Pb2NbO2(SeO3)2Cl (P2_1, monoclinic), Tl substituting for Pb, 2a site (0.18, 0, 0.2), most favorable growth conditions for the defect by r²SCAN with HSE06 band edges (remark: further charges may be stable) -> formation energy (EF = Eg/2) 0.52 eV
NbWS4 (Pm, monoclinic) by rev-vdW-DF2 -> sliding energy barrier 1.99 meV Å⁻², interlayer sliding barrier (at the harder gap if there are two) 1.99 meV Å⁻²
α-tellurium dioxide by PBE0 -> computed energy gap 4.87 eV; vs experiment: band gap 3.58 eV (powder, 295 K, diffuse reflectance)
Ru2Ge3 (P-4c2) by r²SCAN shifted to the HSE06 gap -> n∞ 4.59, optical dielectric constant 21.0, refractive index at a wavelength of 589 nm 5.22, optical anisotropy Δn in the long-wavelength limit 0.239, birefringence at 589 nm 0.558, direct absorption onset at α = 1 μm⁻¹ 1.50 eV
Ag2HgGeTe4 (I-42m, tetragonal) by r²SCAN+rVV10 -> opaque-surface solar absorptance α_sol 66 %, luminous transmittance of a 10 nm thick film 53 %, width of the hyperbolic frequency range 0.00 eV, absorptive part ε2 of the interband dielectric function averaged from 800 to 2500 nm 7.7
Zn4Se3Te (P3m1) by PET-MAD-S 1.6 (machine-learned potential) -> minimum optical phonon frequency ω_min at the Γ point (imaginary modes negative) 40.68 cm-1, mean phonon thermal conductivity κph at a temperature of 300 K 12.76 W/(m·K), phonon thermal conductivity perpendicular to the c-axis at room temperature 13.71 W/(m·K), lattice thermal conductivity parallel to c (300 K) 10.86 W/(m·K), mean κ_lat of the monoisotopic crystal at room temperature 13.43 W/(m·K)
C28H30N4O4 (P-1) by r²SCAN+rVV10 shifted to the HSE06 gap -> n∞ 1.80, optical dielectric constant 3.25, refractive index at a wavelength of 589 nm 1.87, optical anisotropy Δn in the long-wavelength limit 0.402, birefringence at 589 nm 0.484, constringence 15
copper iron selenide (CuFeSe2) (P-42m, tetragonal) by HSEsol -> spin magnetic moment of Fe 3.57 Bohr magnetons
Ba2CrNbO6 (P6_3/mmc, hexagonal) by r²SCAN+U -> Bader partial charge averaged over Ba sites 1.59 e, Bader partial charge averaged over Cr sites 1.82 e, Bader partial charge averaged over Nb sites 2.82 e, Bader partial charge averaged over O sites -1.31 e
lanthanum disilicate (La2Si2O7) (C2/m, monoclinic), Cl substituting for O, 8j site at (0.23, 0.14, 0.23) by r²SCAN with HSE06 band edges -> emission linewidth at room temperature for hole capture by the -1 charge state 0.77 eV
Y3NS2 (P-3m1, trigonal) by DFT (r2SCAN) -> dip position in the reflection spectrum 460 nm, dip reflectivity R_dip 5 %
ordered Zr0.5Ti0.5N (I4_1/amd, tetragonal) by DFT (r2SCAN) -> resistivity–mean free path product along the worst axis 7.86 ×10⁻¹⁶ Ω m²